{"compound": "Sr10Si10O", "space_group": "Immm, #71", "method": "DFT-r2SCAN", "electron-phonon coupling parameter λep": 1.30, "Σλ_ν/λ for the three lowest phonon branches (ν = 1–3) [%]": 62, "superconducting transition temperature [K]": 8.7, "anisotropic superconducting transition temperature [K]": 9.4, "critical temperature Tc estimated with McMillan's equation [K]": 8.6, "Allen-Dynes superconducting critical temperature [K]": 9.4}
{"compound": "LaRhSn", "space_group": "P-62m", "lab value": "electron–phonon coupling constant 0.57 (single crystal, by McMillan's formula, McMillan formula with mu* = 0.15), superconducting temperature 1.9 K (from the heat capacity, on a single crystal)", "method": "PBEsol + spin-orbit coupling", "electron-phonon coupling parameter λep": 0.71, "Σλ_ν/λ for the three lowest phonon branches (ν = 1–3) [%]": 19, "superconducting transition temperature [K]": 3.5, "anisotropic superconducting transition temperature [K]": 3.9, "critical temperature Tc estimated with McMillan's equation [K]": 3.7, "Allen-Dynes superconducting critical temperature [K]": 3.8}